crystal  symmetry  case  method  remark  result  observed
Ni3Pt2  R-3m, rhombohedral  -  DFT (r2SCAN)  -  d ln M/d ln V 0.81; bulk modulus of elasticity 220 GPa  -
Mo8Ta  I4/mmm, tetragonal  +2.25% shear strain between [001] and [100]  hybrid DFT (HSE06)  -  electronic density of states near the Fermi level (within about 0.2 eV) 0.392 states/eV per atom; energy relative to the unstrained structure 2.345 meV/atom; shear component of the stress tensor 2.307 GPa  -
P-42m AgIn5Se8(001) on I-42d AgGaS2(101)  -  -  r2SCAN+rVV10  -  work of separation (WoS) 0.415 J m-2; d_min (film–substrate) 2.45 Å; potential step due to the interface dipole -0.435 eV  -
F6InSbV  P3, trigonal  -  r2SCAN+U+rVV10 and HSE06  -  high-frequency dielectric constant ε_∞ 3.07; ionic part of the relative permittivity 13.1; index of refraction (n) 1.75; birefringence magnitude 0.083; sub-gap reflectivity R 0.075; electronic contribution to the polarizability 14.2 Å³ per formula unit  -
Ruddlesden–Popper O7Sr3Ti2  I4/mmm, tetragonal  at 300 K  DFT (r2SCAN)  -  lattice thermal conductivity (κ_l) along [100] 5.7 W m-1 K-1; phonon thermal conductivity along b 5.7 W m-1 K-1; κ_L,c 2.9 W m-1 K-1  -
ferroelectric orthorhombic hafnium oxide  -  H-Sr pair (H_i–Sr_Hf)  PBE0  the host may rearrange around Sr_Hf–H_i(+1)  E_bind for Sr_Hf⁰ + H_i⁺ ⇌ (Sr_Hf-H_i)⁺ (isolated defects minus complex) 0.24 eV  -
Nb3Rh  Pm-3n, cubic  -0.5% uniaxial strain along [110]  PET-OMat-S (machine-learned potential)  without LO-TO splitting  highest phonon wavenumber at q = 0 (without LO–TO splitting) 295 cm^-1  -
Gd2Zr2O7 (gadolinium zirconate)  Fd-3m, cubic  -  hybrid DFT (HSE06)  -  high-frequency dielectric constant ε_∞ 4.19; index of refraction (n) 2.05; birefringence magnitude 0.000; sub-gap reflectivity R 0.118; electronic contribution to the polarizability 18.2 Å³ per formula unit  -
Y5N4  P-3m1  no spin  DFT (r2SCAN)  -  D_calc 5.57 g cm⁻³; E_coh 6.15 eV atom⁻¹; density of states at the Fermi level 0.209 per eV per atom  -
B4NiY  Pbam, orthorhombic  -  DFT (r2SCAN)  -  DOS at the Fermi level 0.29 per eV per atom  -
CaH4MgNi  P213, cubic  -  DFT (r2SCAN)  -  average self-force constant of Ca 65 N/m; average self-force constant of Mg 106 N/m; average self-force constant of Ni 242 N/m; average self-force constant of H 70 N/m  -
Al3Hf3Ti2  R-3m, rhombohedral  (10-17) face  DFT (r2SCAN)  -  surface energy γ 2.1 J m-2  -
ZrSiO4  I41/amd  N on O's site next to N on O's site  hybrid DFT (HSE06)  N_O–N_O(+4) may not be converged; the host may rearrange around N_O–N_O(+4)  total magnetic moment in charge state +4 0 μB  -
O6Pd2Zr  P-31m, trigonal  -1% uniaxial strain along [1-100]  DFT (PBEsol)  without LO-TO splitting  highest phonon wavenumber at q = 0 (without LO–TO splitting) 720 cm^-1  -
Pa2O5 (protactinium pentoxide)  C2/c, monoclinic  -  DFT (r2SCAN)  -  number of 6d electrons per protactinium atom in filled states 1.5; occupied Pa 6d band centre relative to the VBM -3.16 eV; number of 5f electrons per protactinium atom in filled states 1.5; occupied Pa 5f band centre relative to the VBM -1.90 eV; number of 2p electrons per oxygen atom in filled states 4.5; occupied O 2p band centre relative to the VBM -2.25 eV  -
AsTe3  R-3m, rhombohedral  -  r2SCAN+rVV10  -  second-highest principal plasma energy divided by the highest 0.93; solar absorption efficiency of a flat surface 4 %; visible light transmittance of a film 10 nm thick 25 %; localised surface plasmon Q factor (−ε_1/ε_2) for 633 nm light 7.91; R at 633 nm 96 %; ΔR between polarizations at 633 nm 1 points  -
Na2P2Ra  I4/mmm, tetragonal  -  r2SCAN+rVV10 shifted to the HSE06 gap  -  calculated absorption onset relative to the band gap 0.25 eV; lowest photon energy with direct absorption coefficient α_dir ≥ 10 μm⁻¹ 1.98 eV; α_dir(589 nm) 17 per μm; theoretical maximum power conversion efficiency of a 0.5 μm thick solar cell from direct absorption 23.2 %  -
hexagonal HfPRu  -  (11-21) face, terminated by 2 P over 2 Hf and, on the other side, terminated by RuP over Hf  DFT (r2SCAN)  -  mean surface energy γ 1.75 J m-2; azimuthally averaged mean surface stress (tensile > 0) 1.5 N/m  -
Ba2F6Zn  P-3m1, trigonal  -  DFT (r2SCAN)  -  min. optical phonon freq. at Γ (imag. as negative) -30.78 cm^-1; one-third of the trace of the high-frequency dielectric tensor 2.574; directionally averaged long-wavelength refractive index 1.604; birefringence (n_e − n_o) -0.002  -
Bi4S3Te3  R3m, rhombohedral  -  r2SCAN+rVV10  -  F_vib including zero-point energy at 50 K 19 meV/atom; F_vib including zero-point energy at 100 K 12 meV/atom; F_vib including zero-point energy at 200 K -18 meV/atom; F_vib including zero-point energy at 298 K -59 meV/atom; F_vib including zero-point energy at 600 K -228 meV/atom; F_vib including zero-point energy at 1000 K -513 meV/atom  -
H4Hf2SSe3  Cm, monoclinic  -  HSE06+D3(BJ)  -  calculated E_g 1.2 eV  -
KTaTe3W2  P21/m, monoclinic  -  r2SCAN+rVV10  -  compression modulus 34 GPa  -
AgGaMg2Se4  I-42m, tetragonal  -  hybrid DFT (HSE06)  -  high-frequency dielectric constant ε_∞ 5.32; index of refraction (n) 2.31; birefringence magnitude 0.049; sub-gap reflectivity R 0.156; electronic contribution to the polarizability 28.5 Å³ per formula unit  -
MgSnF6  Fm-3m  -  DFT (r2SCAN)  -  E_form -3.2 eV atom⁻¹  -
NiTa2O6 (nickel tantalate)  P-421m, tetragonal  -  DFT (r2SCAN)  -  maximum local spin moment 1.673 μB; median photon energy hν for optical transitions 7.153 eV; relative energy vs. P42/mnm ordering 17.24 meV/atom  NiTa2O6 (P42/mnm): ordered moment 1.93 μB (for Ni, at 2 K, by neutron diffraction, on a powder)
Nb (100)/MgCN2 (01-12) interface  -  -  r2SCAN+rVV10  this method failed a lab check: work of separation  work of separation (WoS) 1.67 J m-2  -
GeLa2Pd4Zn3  P-4m2, tetragonal  -  DFT (r2SCAN)  -  number of 3d electrons per zinc atom in filled states 10; E_F-referenced center of mass of the occupied Zn 3d partial DOS -7.31 eV; number of 4s electrons per germanium atom in filled states 1.4; E_F-referenced center of mass of the occupied Ge 4s partial DOS -8.76 eV; number of 4p electrons per germanium atom in filled states 3.1; E_F-referenced center of mass of the occupied Ge 4p partial DOS -2.88 eV  -
AlCu2GaS4  I-42m, tetragonal  at 600 K  DFT (r2SCAN)  -  lattice thermal conductivity (κ_l) along [100] 4.2 W m-1 K-1; phonon thermal conductivity along b 4.2 W m-1 K-1; κ_L,c 3.4 W m-1 K-1  -
Cs3Dy2YS6  C2/m  -  r2SCAN+rVV10 shifted to the HSE06 gap  -  refractive index at 589 nm normal to the ab plane 2.23; refractive index along the a axis at 589 nm 2.29; refractive index for 589 nm light polarised parallel to the b-axis 2.29  -
AuInSc  P-62m, hexagonal  -  HSE12s  -  calculated E_g 0.0 eV  -
BaCaFeS6Sr  P42/mmc, tetragonal  -  DFT (r2SCAN)  -  magnetic moment per atom 0.4 μB per atom  -
Sr2MgGe3  Pnma  -  DFT (r2SCAN)  -  shear modulus 18 GPa; Young's modulus (Y) 47 GPa  -